Kr
Electron affinity: no stable anion

Sc
Electron affinity: 17 kJ/mol

Ni
Electron affinity: 112 kJ/mol

Fe
Electron affinity: 15 kJ/mol

Al
Electron affinity: 42 kJ/mol

Sr
Electron affinity: 5.0 kJ/mol

Si
Electron affinity: 134 kJ/mol

Eu
Electron affinity: 11 kJ/mol

F
Electron affinity: 328 kJ/mol

Cs
Electron affinity: 46 kJ/mol